| Crystal | Space group | System | Functional | Remark | Calculated bandgap energy [eV] | measured |
|---|---|---|---|---|---|---|
| Sc5CuSe4 | I4/m | - | r2SCAN meta-GGA | - | 0.0 | - |
| BaTiO3 | Amm2 | - | HSE06 hybrid DFT | - | 3.9 | BaTiO3 (P4mm): band gap = 3.2 eV |
| Sb3GaS4Te2 | Cm | on the lattice of In3GaS4Te2 | HISS | doubtful | 0.4 | - |
| TeSe2O6 | R3 | - | GW (G₀W₀@r2SCAN) | - | 2.7 | - |
| V2Zr2CN | P2/m | - | HSEsol | - | 0.0 | - |
| Cu3Pd3Pt(0001) | R-3 | 8.7 Å film | PBEsol+DMFT | - | 0.0 | - |
| Ga2BeSiN4 | I-42m | - | HSE06 hybrid DFT | - | 4.7 | - |
| TiHfCBr2 | P3m1 | - | HSE06 hybrid DFT | - | 0.0 | - |